Simulation summary

At the BLYP level, AgCuCdSiS₄ (No. 82) shows a volume of 22.8 Å³ per atom.
At the DFT (r2SCAN) level, BaSn3O4 (P-62c) (at 300 K) shows a median free path (heat carriers) of 41 nm, a median speed (heat carriers) of 2.1 km/s and a median lifetime (heat carriers) of 21 ps.
According to DFT (r2SCAN), Ti₅Ir₄In (No. 123) has a mean Bader basin volume (Ti) of 9.8 Å³, a mean Bader basin volume (Ir) of 21.1 Å³ and a mean Bader basin volume (In) of 24.4 Å³.
According to PET-OMat-S (machine-learned potential), Hf3ZrCN3 (I4mm) has an elastic constant C44 of 129.3 GPa, a Poisson's ratio (Hill average) of 0.240, a longitudinal speed of sound in a polycrystal of 6.188 km/s, a transverse speed of sound in a polycrystal of 3.618 km/s and an elastic Debye temperature of 521.5 K.
At the DFT (r2SCAN) level, K₂GdF₆ (No. 189) shows an electrons per atom (filled shells, F 2p) of 5.6 and a band centre from the valence band top (filled shells, F 2p) of -1.22 eV.
At the r²SCAN+rVV10 level, C₁₁H₁₇NO₃ (No. 1) shows a gap slope with pressure of -69.2 meV/GPa, a computed gap slope with log volume of 0.75 eV, a computed least direct gap slope with log volume of 0.76 eV and a hydrostatic bulk modulus of 10.8 GPa.
At the r²SCAN+rVV10 with HSE06 band edges level, Na on Ba's site in BaPtCl6 (C2/c) (remark: further charges may be stable) shows a transition level above valence band (0/-1) of 1.06 eV and a transition level below conduction band (0/-1) of 2.04 eV.
At the r²SCAN with HSE06 band edges level, Mn on Mg's site in Cu2MgSiS4 (I-42m) (in the growth that favours it most) shows a formation energy with Fermi level at valence band top (charge -1) of 2.79 eV and a formation energy with Fermi level at valence band top (charge -2) of 6.59 eV.
According to DFT (r2SCAN), PdCuAuIn (No. 216) has a mean Bader charge (Pd) of -0.42 e, a mean Bader charge (Cu) of 0.25 e, a mean Bader charge (Au) of -0.66 e and a mean Bader charge (In) of 0.82 e.
According to DFT (r2SCAN), Rh₄GaSb (No. 63) has a nearest neighbours (Rh–Ga) of 2.61 Å, a nearest neighbours (Rh–Sb) of 2.61 Å and a nearest neighbours (Rh–Rh) of 2.64 Å.
At the B3LYP level, aluminum chloride (No. 12) (remark: it relaxed far from the starting structure) shows a lattice constant a of 6.063 Å, a lattice constant b of 10.500 Å, a lattice constant c of 9.986 Å and a cell angle β of 100.38 degrees. Experimentally, it has a = 5.914, b = 10.234, c = 6.148 Å (diffraction structure refinement, on the paper's own axes).
According to r²SCAN+U, AgMo₂O₂(PO₄)(P₂O₇) (No. 14) has a net moment of 0.00 μB per atom.
At the hybrid DFT (HSE06) level, Nb4Pt3Rh (Pmmm) (remark: without LO-TO splitting) shows a top optical phonon of 255 cm⁻¹.
At the DFT (r2SCAN) level, MnAgAu₂ (No. 119) shows a largest spin moment within a sphere of 4.34 μB.
At the Boltzmann equation in r²SCAN level, magnesium tantalate (No. 136) shows a share of the lattice thermal conductivity that is tunnelling between modes at 300 K by the Boltzmann equation in r2SCAN of 8.04 %, a mean width of the phonons, as a share of their frequency, at 300 K by the Boltzmann equation in r2SCAN of 3.06 % and a mean lattice thermal conductivity in r2SCAN at 300 K of 6.78 W/(m K).
At the DFT (r2SCAN) level, CaSc2HfO6 (R3) shows a nearest neighbours (Sc–O) of 2.04 Å, a nearest neighbours (Hf–O) of 2.06 Å and a nearest neighbours (Ca–O) of 2.28 Å.
According to r²SCAN with HSE06 band edges, the point defect Be(B) in Sr₃(BO₃)P (No. 194) (in the growth limit that most favours this defect) (remark: further charges may be stable) has a formation energy with Fermi level at valence band top (charge 0) of 1.54 eV and a formation energy with Fermi level at valence band top (charge -1) of 1.98 eV.
According to DFT (r2SCAN), CdZn₄S₅ (No. 82) has a density of 4.31 g/cm³, an energy above competing phases of 7 meV/atom and a cohesive energy of 3.10 eV/atom.
At the hybrid DFT (HSE06) level, AgZnF₆ (No. 148) shows a sizes of the largest moments within atomic spheres (Ag) of 0.40 μB and a sizes of the largest moments within atomic spheres (F) of 0.20 μB.
At the HSE06 + spin-orbit coupling level, the Zn₀.₃₇₅Mg₀.₆₂₅Se/In₀.₃₁₂₅Al₀.₆₈₇₅As₀.₉₃₇₅Sb₀.₀₆₂₅ interface, pseudomorphic on InP(110) (remark: this method failed a lab check: barrier for electrons) shows an electron barrier from the first layer into the second of 0.041 eV.
At the RPA+ on r²SCAN's orbitals level, migration of the tungsten interstitial in zinc blende aluminum arsenide (charge state 0) (remark: At the highest saddle the closed shell isn't the lowest electronic state; If the spin changes on the way, to 2 unpaired electrons, the barrier in r2SCAN could be as low as 2.65 eV; r2SCAN's gap at that k-point is only 0.43 eV in one structure, and the RPA is unsure at small gaps) shows a migration barrier (in all three dimensions) of 2.95 eV.
At the DFT (r2SCAN) level, wurtzstannite CZTS shows a mean electron mass of 0.15 electron masses.
At the DFT (r2SCAN) level, Ca₂LaIr₂ (No. 71) shows a field gradient Vzz (Ca) of 1.06 ×10²¹ V/m², a field gradient's asymmetry (Ca) of 0.44, a quadrupole coupling size (Ca) of 1.05 MHz and a highest NQR line (Ca) of 0.220 MHz.
At the DFT (r2SCAN) level, Gd(SO₄)Cl (No. 14) shows a hole mass (along b) of 0.99 m_e, a hole mass (at 5° from a) of 5.9 m_e and a hole mass (at 5° from the normal to the ab plane) of 14 m_e.